DFT results

compound  symmetry  system  expt.  functional  remark  maximum zone-center phonon frequency (no LO-TO splitting) [cm-1]
InAl3N2P2  P3m1, No. 156  -  -  PET-OMat-S (machine-learned potential)  without LO-TO splitting  645
SrCaSi  F-43m, No. 216  -  -  PET-OMat-S (machine-learned potential)  without LO-TO splitting  196
hafnium silicon selenide  P4/nmm, No. 129  -  -  LDA  without LO-TO splitting  339
BaPtPb3  I4mm, No. 107  -  -  PBEsol  without LO-TO splitting  140
Hf2ZrNbN4  P3m1, No. 156  -  -  PBEsol  without LO-TO splitting  659
SCBO  I-42m, No. 121  -  -  r2SCAN  without LO-TO splitting  1380
Sc2SbTe  R-3m, No. 166  -  -  PBEsol  without LO-TO splitting  224
cupric oxide  P42/mmc, No. 131  -  CuO (monoclinic tenorite, C2/c): highest zone-centre phonon = 633.5 cm⁻¹ (powder, in situ Raman)  PBEsol+U  without LO-TO splitting  618
CsTl2I3  P-3m1  on the lattice of CsK2I3  -  PBEsol  without LO-TO splitting  77
hexagonal MnCoGe  P63/mmc, No. 194  -  -  PET-OMat-S (machine-learned potential)  without LO-TO splitting  286
BaMgPd2Zn2  P-3m1, No. 164  -  -  PET-OMAD-S (machine-learned potential)  without LO-TO splitting  241
ScCd3AlO6  R3m, No. 160  at 4 GPa  -  HSE06  without LO-TO splitting  747
NaBi2TaO6  R3, No. 146  biaxial ε∥ = -3%, (10-10) plane  -  r2SCAN  without LO-TO splitting  738
PbReO4Cl  Pmn21, No. 31  -  -  r2SCAN  without LO-TO splitting  1005
CdAc2O4  I4/mmm, No. 139  -  -  PBEsol  without LO-TO splitting  654
Nb3Si  I-4, No. 82  -  -  r2SCAN  without LO-TO splitting  403
La2Cu(SeO3)4  P21/c, No. 14  -  -  r2SCAN  without LO-TO splitting  844
Ba2H3Br  P-3m1, No. 164  keeping the Ba2H3I lattice  -  PBEsol  without LO-TO splitting  860
Ga2NSb  Pmc21, No. 26  uniaxially strained by -1.2% along [100]  -  PBEsol  without LO-TO splitting  553
α-Sr3(PO4)2  R-3m  -  highest zone-centre phonon = 1071 cm⁻¹ (powder, Raman)  r2SCAN  without LO-TO splitting  1070
Cu2HgSiS4  Pmn21, No. 31  -  -  r2SCANh  without LO-TO splitting  530
SrCu2  I41/amd, No. 141  -  -  HSE06  without LO-TO splitting  174
NiV2O6  C2/c  -  -  r2SCAN+U  without LO-TO splitting  972
CsSn4Bi3  P4/mmm, No. 123  -  -  PET-OMat-S (machine-learned potential)  without LO-TO splitting  138
GeAsSe  Pnna, No. 52  -  -  r2SCAN+rVV10  without LO-TO splitting  323
TaSi3CGe3  R3m  -  -  MACE-MPA-0 (machine-learned potential)  without LO-TO splitting  444
Ir4Ga3Ge  P4/mmm, No. 123  keeping the Co4Ga3Ge lattice  -  PBEsol  without LO-TO splitting  336
In4AlPAs4  Imm2, No. 44  at 3 GPa  -  CHGNet 0.3.0 (machine-learned potential)  without LO-TO splitting  300
Ag7Al  Fm-3m, No. 225  -  -  EAM (force field)  without LO-TO splitting  229
Sr3Mn2O7  I4/mmm, No. 139  -  -  r2SCAN+U  without LO-TO splitting  648
AgTaCl6  R-3, No. 148  at 1 GPa  -  PBEsol  without LO-TO splitting  378
C2BiO3  C2/m, No. 12  biaxial ε∥ = -0.8%, (100) plane  -  rVV10  without LO-TO splitting  1741